Calculated properties

Al$_{4}$Co$_{6}$NbTa (I4/mmm, tetragonal), -2.25% biaxial strain parallel to (001), zero out-of-plane strain
functional: DFT (r2SCAN)
remark: without LO-TO splitting
ω$_{max}$(Γ): 449 cm^-1

C2HgN2S2 (C2/m), at 2 GPa
functional: DFT (LDA)
remark: without LO-TO splitting
ω$_{max}$(Γ): 2102 cm^-1
measured: C2HgN2S2 (C2/m) at ambient pressure: highest zone-centre phonon = 2112 cm⁻¹ (Raman spectroscopy)

calcite-type scandium borate (R$\bar{3}$c, rhombohedral)
functional: DFT (r2SCAN)
remark: without LO-TO splitting
ω$_{max}$(Γ): 1235 cm^-1

ZnAgMg$_{4}$ (I422, tetragonal)
functional: DFT (r2SCAN)
remark: without LO-TO splitting
ω$_{max}$(Γ): 247 cm^-1

magnesium orthostannate (Pbam, orthorhombic)
functional: DFT (r2SCAN)
remark: without LO-TO splitting
ω$_{max}$(Γ): 704 cm^-1

CoC$_{2}$N$_{2}$S$_{2}$ (C2/m, monoclinic)
functional: rVV10
remark: doubtful; without LO-TO splitting
ω$_{max}$(Γ): 2112 cm^-1

AsSe$_{2}$ (C2/m, monoclinic)
functional: HSE06+D3(BJ)
remark: without LO-TO splitting
ω$_{max}$(Γ): 291 cm^-1

Au2Al2STeSe2 (C2)
functional: DFT (r2SCAN)
remark: without LO-TO splitting
ω$_{max}$(Γ): 398 cm^-1